Q: What does harmonic phonons (r2SCAN+U, with PBEsol+U's Born charges) give for Sr2CoSi2O7 (space group P-421m)?
A: The ratio of upper to lower edge of the lowest phonon band gap (r2SCAN+U, 1 if no gap) is 1.05, the zero-point energy (r2SCAN+U) is 77.1 meV/atom, the r2SCAN+U vibrational entropy S_vib at 298 K is 238 J/(mol K) and the r2SCAN+U harmonic constant-volume heat capacity at 298 K is 214 J/(mol K).

Q: What does PET-OMAD-S (machine-learned potential) give for antifluorite Mg2Ge (space group Fm-3m)?
A: The lowest optical-branch frequency at the BZ center (negative for an imaginary mode) is 209.8 cm-1, the α_V/3 (300 K) is 20.59 ×10⁻⁶ K⁻¹, the mode-averaged Grüneisen parameter at T = 300 K is 1.677, the C_p at 300 K is 71.82 J/(mol K) and the 298.15 K entropy is 91.80 J/(mol K).
Experiment gives it a linear thermal expansion coefficient of 15 10⁻⁶/K (300 K), a Grüneisen parameter of 1.46 (polycrystal, 295 K, macroscopic value from thermal expansion and calorimetry), a heat capacity of 69.62 J/(mol K) (300 K) and a standard entropy of 20.67 cal/(mol K) (298 K).

Task: estimate the PBEsol, harmonic result for ScRh2Sn (space group Fm-3m, cubic).
Answer: ratio of upper to lower edge frequency of the lowest phonon band gap (PBEsol, 1 if no gap) 1.24, phonon zero-point energy (ZPE) with the PBEsol functional 29.2 meV/atom and vibrational entropy at 298 K (PBEsol) 137.2 J/(mol K)

Task: estimate the DFT-PBEsol result for fluorite-type AuIn2.
Answer: lowest optical-branch frequency at the BZ center (negative for an imaginary mode) 117.2 cm-1, α_V/3 (300 K) 17.27 ×10⁻⁶ K⁻¹, mode-averaged Grüneisen parameter at T = 300 K 2.045, C_p at 300 K 76.50 J/(mol K) and 298.15 K entropy 140.55 J/(mol K)

Task: estimate the DFT-PBEsol result for 3R-CuAlO2.
Answer: α_V/3 (300 K) 6.346 ×10⁻⁶ K⁻¹, mode-averaged Grüneisen parameter at T = 300 K 1.117, C_p at 300 K 71.40 J/(mol K) and 298.15 K entropy 65.64 J/(mol K)
When CuAlO2 (R-3m) is measured, the linear thermal expansion coefficient is 4.1 10⁻⁶/K (delafossite, along c, 298 to 1273 K) and the standard entropy is 67 J/(mol K) (298 K).

Task: estimate the DFT-PBEsol result for AlB2-type ScB2 (space group P6/mmm).
Answer: lowest optical-branch frequency at the BZ center (negative for an imaginary mode) 427.7 cm-1, α_V/3 (300 K) 5.647 ×10⁻⁶ K⁻¹, in-plane (⊥ c) coefficient of linear thermal expansion at 300 K 4.290 ×10⁻⁶ K⁻¹, linear thermal expansion coefficient parallel to the c axis at 300 K 8.359 ×10⁻⁶ K⁻¹, mode-averaged Grüneisen parameter at T = 300 K 1.234 and C_p at 300 K 48.84 J/(mol K)
Experimentally, it has a linear thermal expansion coefficient of 7.1 10⁻⁶/K (293 to 873 K, average over directions) and a linear thermal expansion coefficient of 4.9 10⁻⁶/K (along c, 303 to 1373 K).

Task: estimate the PBEsol+DMFT at 600 K result for SrLaTiO4 (space group Cmcm, orthorhombic) (double counting: following, kelvin: 600).
Answer: smaller of the magnetic-ion shares of the valence and conduction band edge states in DMFT, taken as 0 when no gap exists or a wide band sets it 0.0 % and electronic heat capacity coefficient by DMFT 25.9 mJ/(mol K²)

Q: What does PET-OMAD-S (machine-learned potential) give for A15 V3Sb (space group Pm-3n, cubic)?
A: The lowest optical-branch frequency at the BZ center (negative for an imaginary mode) is 115.3 cm-1, the α_V/3 (300 K) is 8.746 ×10⁻⁶ K⁻¹, the mode-averaged Grüneisen parameter at T = 300 K is 1.780, the C_p at 300 K is 92.20 J/(mol K) and the 298.15 K entropy is 106.44 J/(mol K).

Task: estimate the r2SCAN, harmonic result for CsCaAuHg3 (space group P3m1, trigonal).
Answer: upper edge divided by lower edge of the lowest-frequency gap in the r2SCAN phonon spectrum (set to 1 without a gap) 1.13, r2SCAN zero-point vibrational energy 12.8 meV/atom and harmonic vibrational entropy at 298 K from r2SCAN 337.8 J/(mol K)

Q: What does DFT-PBEsol give for CaF2 (space group Fm-3m, cubic)?
A: The lowest optical-branch frequency at the BZ center (negative for an imaginary mode) is 254.1 cm-1, the α_V/3 (300 K) is 18.50 ×10⁻⁶ K⁻¹, the mode-averaged Grüneisen parameter at T = 300 K is 1.786, the C_p at 300 K is 67.59 J/(mol K) and the 298.15 K entropy is 69.18 J/(mol K).
Experiment gives CaF2 (Fm-3m) a linear thermal expansion coefficient of 18.9 10⁻⁶/K (fluorite), a Grüneisen parameter of 1.7 (fluorite), a heat capacity of 16 cal/(mol K) (273 to 303 K, average over range) and a standard entropy of 68.87 J/(mol K) (fluorite, 298.15 K).

Task: estimate the DFT-PBE result for rock-salt ZrC (space group Fm-3m) (at 6 GPa).
Answer: α_V/3 (300 K) 5.087 ×10⁻⁶ K⁻¹, mode-averaged Grüneisen parameter at T = 300 K 1.539, C_p at 300 K 37.74 J/(mol K) and 298.15 K entropy 32.76 J/(mol K)
Measurements on ZrC (Fm-3m) at ambient pressure find a linear thermal expansion coefficient of 6.93 10⁻⁶/K (293 to 1273 K, push-rod dilatometry), a heat capacity of 38 J/(mol K) and a standard entropy of 7.96 cal/(mol K) (single crystal, 298.15 K).

Q: What does PBEsol, harmonic give for rocksalt TiN (space group Fm-3m, cubic)?
A: The ratio of upper to lower edge frequency of the lowest phonon band gap (PBEsol, 1 if no gap) is 1.69, the phonon zero-point energy (ZPE) with the PBEsol functional is 74.4 meV/atom and the vibrational entropy at 298 K (PBEsol) is 29.6 J/(mol K).
Experimentally, TiN (Fm-3m) has a standard entropy of 30.3 J/(mol K) (298 K).

Task: estimate the PET-MAD, harmonic (on a structure that the potential relaxed and DFT didn't) result for CsBaBi (space group P4/nmm, tetragonal) (element: Cs).
Answer: first phononic band gap edge ratio from a machine-learned interatomic potential (upper/lower, 1 when there is no gap) 1, ZPE (MLIP) 10.7 meV/atom, vibrational entropy at 298 K by a learned potential 180.9 J/(mol K), constant-volume heat capacity C_V at 298 K (MLIP, harmonic approximation) 74.1 J/(mol K), MLIP-predicted mean cesium phonon frequency 37 cm-1 and 1D u_rms (Cs, 298 K, ML potential) 0.252 Å

Task: estimate the r2SCAN, quasi-harmonic to first order, at constant pressure, with the electrons' part, if any result for half-Heusler MgNiSb (space group F-43m).
Answer: r2SCAN-calculated heat capacity Cp at 300 K 72.6 J/(mol K)

Task: estimate the PBEsol+DMFT at 600 K with a fixed double counting result for MgTi2Se4 (space group Fd-3m, cubic) (double counting: fixed, kelvin: 600).
Answer: smaller of the magnetic-ion shares of the valence and conduction band edge states in DMFT, taken as 0 when no gap exists or a wide band sets it 0.0 % and electronic heat capacity coefficient by DMFT 60.9 mJ/(mol K²)

Task: estimate the DFT (LDA) result for B2 RhAl (space group Pm-3m).
Answer: α_V/3 (300 K) 8.303 ×10⁻⁶ K⁻¹, mode-averaged Grüneisen parameter at T = 300 K 1.966, C_p at 300 K 45.22 J/(mol K) and 298.15 K entropy 49.42 J/(mol K)